Computed values

We ran r2SCAN on B2 AgLa and found that its volume is 27.8 Å³/atom. Experimentally, it has a volume of 26.58 Å³/atom (diffraction). We ran MACE-MPA-0 (machine-learned potential) on BiInCsH in #156 (-1% isotropic strain within the (0001) plane) and found that its volume is 33.7 Å³/atom. We ran PET-MAD (a learned potential that was trained on r²SCAN), at its own relaxed structure and not DFT's on zinc blende beryllium sulfide in #216 and found that its volume is 14.4 Å³/atom. We ran r2SCAN on HfMoZrCN2 in Cmcm (at 16 GPa) and found that its volume is 11.0 Å³/atom.